First-principles data

CsNaHfBr6 (P-31c) | r²SCAN+rVV10 | mn* parallel to the (001) plane 4.5 m0 | electron effective mass along c 11 m0
Tl2HgSiSe4 (I-42m) | r²SCAN+rVV10 and r²SCAN (remark: signs depend on the cell's orientation) | piezoelectric coefficient e14 0.49 C/m2 | piezoelectric coefficient e36 0.42 C/m2
strontia (P63/mmc), -2% biaxial strain in the (11-20) plane | rigid-ion Morse (force field) | mean atomic volume 16.8 Å³ per atom [measured: unstrained SrO (Fm-3m): volume 14.99 Å³/atom (diffraction)]
Ag2Ga3As4 (P-4m2) | DFT (r2SCAN) | net spin moment 0.00 μ_B/atom
C8H8FNO2 (P21/c) | r²SCAN+rVV10 | 2p-projected electron count per C site in the occupied bands 2.6 | barycentre of the filled part of the C 2p band referenced to the valence band edge Ev -4.62 eV | 1s-projected electron count per H site in the occupied bands 0.6 | barycentre of the filled part of the H 1s band referenced to the valence band edge Ev -5.90 eV | 2p-projected electron count per O site in the occupied bands 4.7 | barycentre of the filled part of the O 2p band referenced to the valence band edge Ev -2.67 eV
A15 Nb3Bi | r²SCAN+rVV10, for the best-conducting or the mean polarisation (remark: above a zero of ε1 at 0.13 eV that is too damped to count) | lowest plasmon energy for the most conductive or the average polarisation 19.77 eV
HfBe5 (P6/mmm) | DFT (r2SCAN) | mean atomic volume 10.1 Å³ per atom
zinc silicate (P-3m1) | DFT (PBEsol) | formation energy per atom -1.96 eV/atom [measured: Zn2SiO4 (R-3): formation enthalpy -1636.7 kJ/mol (298 K)]
La4S3 (R-3m) | r²SCAN+rVV10 | d ln M/d ln V 1.44 | B 57.5 GPa
CaCeAg2Cl8 (P2/m) | r²SCAN+rVV10 | calculated smallest direct gap 0.36 eV
Y2Co(SO4)2(TeO3)2 (P-1), at 300 K | r²SCAN+U | isochoric heat capacity per unit volume 2.15 MJ/(m³ K)
CuRhSnS4 (Imma) | r²SCAN shifted to the HSE06 gap | calculated absorption onset energy minus bandgap 0.26 eV | direct absorption onset at α = 10 μm⁻¹ 2.13 eV | α_direct at λ = 589 nm 8.5 per μm | maximum theoretical PV efficiency for a 0.5-micrometer-thick absorber (direct absorption only) 22.7 %
CaCrRhP2 (I-4m2) | DFT (r2SCAN) | net spin moment 0.00 μ_B/atom
Tl2FeSnF6 (Pmmn) | hybrid DFT (HSE06) | calculated smallest direct gap 2.30 eV | calculated band gap with SOC 2.15 eV
La2YSbO7 (Imma), electrons | HSE06 + spin-orbit coupling | 300 K Seebeck coefficient when doped to 1e+18 carriers per cubic centimeter -404 μV K⁻¹ | 300 K Seebeck coefficient when doped to 1e+19 carriers per cubic centimeter -213 μV K⁻¹ | 300 K Seebeck coefficient when doped to 1e+20 carriers per cubic centimeter -70 μV K⁻¹
Y3Mg2Ni2 (Cmmm) | DFT (r2SCAN) | stiffness coefficient c44 36.9 GPa | stiffness coefficient c55 43.6 GPa | stiffness coefficient c66 44.7 GPa
a-Sb53Te30As10S7 | r²SCAN with HSE06's shift (remark: a learned potential made the glass; this method failed a lab check: Tauc gap, between like materials) | calculated Tauc gap 0.424 eV
ReO3-type CaHfF6 | DFT (PBEsol) | lowest zone-centre optic mode frequency (negative when imaginary) 29.73 cm^-1
Ga2TeSeS (Cc) | r²SCAN+rVV10 | mean on-site force constant Φii of Ga 156 N/m | mean on-site force constant Φii of Te 128 N/m | mean on-site force constant Φii of Se 127 N/m | mean on-site force constant Φii of S 138 N/m
Pd6GaAs (P4/mmm) | DFT (r2SCAN) | bulk modulus B0 174 GPa
Nb2Fe3Ru (R-3m) | DFT (r2SCAN) | 4d-projected electron count per Nb site in the occupied bands 4.3 | centre of gravity of the occupied Nb 4d states with respect to the Fermi energy -2.36 eV | 3d-projected electron count per Fe site in the occupied bands 6.7 | centre of gravity of the occupied Fe 3d states with respect to the Fermi energy -2.93 eV | 4d-projected electron count per Ru site in the occupied bands 7.3 | centre of gravity of the occupied Ru 4d states with respect to the Fermi energy -3.20 eV
La0.5Y0.5Al0.75In0.25O3/LaGa0.5Sc0.5O3 on NaNbO3(001) | a dielectric-dependent hybrid + spin-orbit coupling | valence band offset ΔEv (positive if lower in LaGa0.5Sc0.5O3) -0.198 eV | calculated Eg(La0.5Y0.5Al0.75In0.25O3) 6.973 eV | calculated Eg(LaGa0.5Sc0.5O3) 6.750 eV
Ge2SbO6 (P42/mnm) | r²SCAN, for the best-conducting or the mean polarisation | lowest plasmon energy for the most conductive or the average polarisation 1.37 eV
SrRh2Zn (R-3m) | optPBE-vdW | lowest zone-centre optic mode frequency (negative when imaginary) 49.10 cm^-1
TiGe2 (Cmcm), (001) surface, ending in half a plane of TiGe2 over TiGe2 | DFT (r2SCAN) | surface energy γ 1.19 J m⁻²
Cu2RhCo4Ni (P4/mmm), on the lattice of Ir2RhCo4Ni | DFT (PBEsol) | calculated electronic band gap 0.00 eV
V2ReS3Se3 (Cm) | rVV10 | formation energy per atom -0.73 eV/atom
Ta5Ga4 (P63/mcm) | DFT (r2SCAN) | 5d-projected electron count per Ta site in the occupied bands 4.1 | centre of gravity of the occupied Ta 5d states with respect to the Fermi energy -2.36 eV | 4s-projected electron count per Ga site in the occupied bands 1.0 | centre of gravity of the occupied Ga 4s states with respect to the Fermi energy -7.28 eV | 4p-projected electron count per Ga site in the occupied bands 2.3 | centre of gravity of the occupied Ga 4p states with respect to the Fermi energy -3.32 eV
6H-SiC (P63mc), (11-20) surface, atoms: as cut | r²SCAN+rVV10 | surface ionization energy (IE) calculated with a semilocal XC functional 6.01 eV | surface χ (semilocal DFT) 3.66 eV [measured: SiC (6H, P63mc): surface electron affinity 3.45 eV; SiC (cubic, F-43m): surface ionisation energy 7 eV (photoemission threshold)]
Cu5As (Cmme) | DFT (r2SCAN) | width of the hyperbolic frequency range 0.00 eV | mean imaginary dielectric constant ε₂ due to interband transitions at wavelengths of 800 to 2500 nm 59
Al3BC (Pnma) | hybrid DFT (HSE06) | calculated smallest direct gap 1.31 eV
Y3AlO6 (Cmc21) | DFT (r2SCAN) | powder SHG coefficient 0.63 pm/V | d_max for E(2ω) ∥ E(ω) 1.13 pm/V | Miller's ratio 0.033 pm/V